DFT results

| Crystal | Symmetry | System | Functional | Remark | Result | observed |
|---|---|---|---|---|---|---|
| Cd0.8125Mg0.1875S0.9375Te0.0625/InP on InP(110) | - | - | HSE06 + SOC | - | valence-band offset (Cd0.8125Mg0.1875S0.9375Te0.0625 minus InP) -0.768 eV; calculated band gap Eg of Cd0.8125Mg0.1875S0.9375Te0.0625 2.119 eV; calculated band gap Eg of InP 1.384 eV | - |
| MgFeF5 | C2/c | - | r2SCAN+U | - | net magnetization 0.00 Bohr magnetons per atom | - |
| trirutile MgTa2O6 | - | -3% isotropic strain within the (001) plane | HSE06+BSE | - | binding energy of the lowest zero-momentum exciton 0.473 eV; index of refraction n at a wavelength of 589 nm accounting for electron-hole attraction 2.323 | unstrained MgTa2O6 (P42/mnm): refractive index = 2.18 (along c, direct focusing in a polarizing microscope) |
| Cu2CdTiS2Se2 | Fmm2 | - | LDA | doubtful: it includes the strain energy of another functional's geometry | E_form -0.65 eV per atom | - |
| (100)-oriented MoNi8 surface | I4/mmm | 7.4 Å thin film | r2SCAN | - | net magnetization 0.31 Bohr magnetons per atom | - |
| Pd3Ag4 | Immm | - | r2SCAN | - | bulk modulus 135 GPa | - |
| Rb3KNa2Bi2 | P3m1 | - | r2SCAN+rVV10 | - | nearest-neighbour bond length d(Na–Bi) 3.33 angstrom; nearest-neighbour bond length d(K–Na) 3.78 angstrom; nearest-neighbour bond length d(Rb–K) 3.79 angstrom; nearest-neighbour bond length d(Rb–Bi) 3.81 angstrom; NN Rb–Rb separation 3.82 angstrom | - |
| NiPdSi2 | P21/m | - | r2SCAN | - | average interband ε₂ between 800 and 2500 nm 18 | - |
| HoCoC2 | Amm2 | - | r2SCAN | - | mean Ho on-site force constant 149 N/m; mean Co on-site force constant 250 N/m; mean C on-site force constant 353 N/m | - |
| BaAg2BiAs | P4/nmm | - | r2SCAN+rVV10 | - | Ba 5d partial density of states at the Fermi level per eV per Ba atom 0.14; Ag 4d partial density of states at the Fermi level per eV per Ag atom 0.067; Bi 6s partial density of states at the Fermi level per eV per Bi atom 0.046; Bi 6p partial density of states at the Fermi level per eV per Bi atom 0.49; As 4s partial density of states at the Fermi level per eV per As atom 0.008; As 4p partial density of states at the Fermi level per eV per As atom 0.38 | - |
| AgGa5Se4S4 | P-42m | - | r2SCAN + SOC | The undoped crystal's own electrons and holes change the coefficient by 10 μV/K or more up to 10¹⁸ per cm³ at 900 K, and the second set's often at heavier doping and lower temperature too. Those values hang on the gap, and on giving electrons and holes the same relaxation time. r2SCAN usually makes a gap too narrow. HSE06 gives these bands a gap of 1.49 eV | intrinsic thermopower at 600 K with a scattering rate proportional to the density of states -757 μV K⁻¹; intrinsic thermopower at 900 K with a scattering rate proportional to the density of states -498 μV K⁻¹ | - |
| Ta2O3(SeO4)2 | R-3m | - | r2SCAN+rVV10 | - | average QTAIM charge of Ta 3.12 e; average QTAIM charge of Se 3.11 e; average QTAIM charge of O -1.13 e | - |
| Ba2IrO4 | I4/mmm | on the lattice of Sr2IrO4 | PBEsol | - | elastic modulus C33 406.1 GPa; elastic modulus C44 30.76 GPa; isotropic Poisson ratio (VRH) 0.364; vL (polycrystal) 5.651 km/s; polycrystalline transverse sound velocity 2.610 km/s; ΘD (elastic) 366.9 K | - |
| BaRuO3 | R-3m | - | r2SCAN | - | bulk modulus 107 GPa | - |
| V2O5 | Pnma | vanadium-site vacancy, 4c site (0.37, 0.25, 0.02) | r2SCAN+rVV10 with HSE06 band edges | further charges may be stable | emission linewidth at 300 K for hole capture by the -1 charge state 0.59 eV | - |
| TaWTeSe3 | Pm | - | r2SCAN+rVV10 | - | second-order elastic constant C11 172 GPa; second-order elastic constant C12 37.6 GPa; second-order elastic constant C13 10.5 GPa; second-order elastic constant C22 173 GPa; second-order elastic constant C23 9.6 GPa; second-order elastic constant C33 44.8 GPa | - |
| RhPtCu2Te8 | C2/m | - | r2SCAN | - | cell volume per atom 25.6 Å^3/atom | - |
| FrNaPo | P4/nmm | - | r2SCAN+rVV10 | - | electron effective mass for density of states calculations 0.17 m0; effective density of states in the conduction band at 300 K 1.7e+18 cm⁻³; energy separation between the two lowest conduction bands 0.98 eV; effective mass (holes) 1.3 m0; density of states effective mass of holes 2.1 m0; valence band effective density of states Nv at 300 K 7.6e+19 cm⁻³ | - |
| Rb2LiErCl6 | Fm-3m | - | r2SCAN+rVV10 | - | Rb 4p orbital occupancy per atom 6.0; centre of gravity of the occupied Rb 4p states with respect to the top of the valence band -8.60 eV; Er 5d orbital occupancy per atom 1.8; Cl 3p orbital occupancy per atom 5.6; centre of gravity of the occupied Cl 3p states with respect to the top of the valence band -1.24 eV | - |
| Zr4BN | Imma | - | r2SCAN | - | nearest-neighbour bond length d(Zr–N) 2.28 angstrom; nearest-neighbour bond length d(Zr–B) 2.33 angstrom | - |
| HfSe3 | - | 2D form | HISS | - | ionization energy 6.13 eV | - |
| Cd4As2Br3 | Pa-3 | - | RPBE | - | unit cell dimension a 13.231 angstrom | a = 12.625 Å (150 K, diffraction) |
| AgP15 | P-1 | Ge incorporated on the P sublattice, Wyckoff position 2i (0.37, 0.55, 0.63) | r2SCAN+rVV10 with HSE06 band edges | - | number of unpaired electrons in the 0 charge state 1; number of unpaired electrons in the -1 charge state 0.00 | - |
| ScHf7 | Immm | - | r2SCAN | - | ωp 2.25 eV; RMS Fermi velocity 3.20 ×10⁵ m/s; ρ0λ product 32.8 ×10⁻¹⁶ Ω m²; smallest principal plasma frequency 2.14 eV; maximum plasma frequency 2.35 eV; electrical resistivity times electron mean free path (ρ·λ) for transport along the best axis 31.0 ×10⁻¹⁶ Ω m² | - |